Within r2SCAN+U, Cu20Fe2O13 (C2) is found to have a maximum atomic magnetic moment μ_max of 3.64 μB, a volume magnetization μ_0M of 0.00 T and an energy by which FM order is favored over the best competing order of -275 meV per magnetic atom. AgZnF3 (Pm-3m) was studied in PET-OMat-S (machine-learned potential), where its average volume per atom equals 13.5 A^3/atom. Measurements on it find a volume of 11.77 Å³/atom (diffraction). F on O's site next to Ta on Hf's site in HfZrO4 (Pc) (an ordered alloy) was studied in PBE0, where its (+1/+2) level relative to the valence band maximum equals 4.82 eV and its (-2/+1) level relative to the valence band maximum equals 5.29 eV. BaMoO4 (I41/amd) was studied in PET-OMat-S (machine-learned potential) (remark: without LO-TO splitting), where its ω_max(Γ) equals 840 cm⁻¹. In the lab, BaMoO4 (I41/a) shows a highest zone-centre phonon of 892 cm⁻¹ (spontaneous Raman). Within r2SCAN+rVV10, NaF(100) on a CaSc2O4(001) substrate is found to have a work per unit area to separate the interface into two free surfaces of 0.884 J m⁻², a minimum interfacial distance of 2.29 Å and an interface dipole Δ of -1.63 eV. MoRuIrO6 (P3m1) ((0001)-plane biaxial strain: -3.6%) was studied in PET-OMat-S (machine-learned potential), where its total energy per atom referenced to zero strain equals 30.78 meV atom⁻¹ and its average in-plane stress (σ_xx + σ_yy)/2 (tensile > 0) equals -9.744 GPa. HfV2O6 (C2/m) was studied in DFT (PBEsol) (remark: doubtful: the gap is so narrow that the bands may be crossed or inverted), where its calculated band-gap energy equals 0.09 eV. Cs2Rb2CdAs2 (R-3m) was studied in r2SCAN+rVV10, where its E above hull equals 0.0 meV atom⁻¹, its cohesive energy per atom equals 2.06 eV per atom and its D_calc equals 3.72 g/cc. Within HSE06 hybrid DFT, CeCm4N5 (R-3m) is found to have a calculated band-gap energy of 0.00 eV. Sr replacing Ba in Ba2BiSbO6 (R-3) (1 out of 8) was studied in DSH, where its calculated largest energy gap near the Fermi level equals 3.598 eV and its calculated HOMO-LUMO energy gap ΔE_HL equals 3.598 eV. KNaV4O9·2H2O (C2/c) was studied in r2SCAN+U, where its average Bader charge of K equals 0.89 e, its average Bader charge of Na equals 0.90 e, its average Bader charge of V equals 2.10 e, its average Bader charge of O equals -1.15 e and its average Bader charge of H equals 0.62 e. Within DFT (PBEsol), MnGa (P213) (at 10 GPa) is found to have a minimum optical phonon frequency ω_min at the Γ point (imaginary modes negative) of 96.37 cm⁻¹.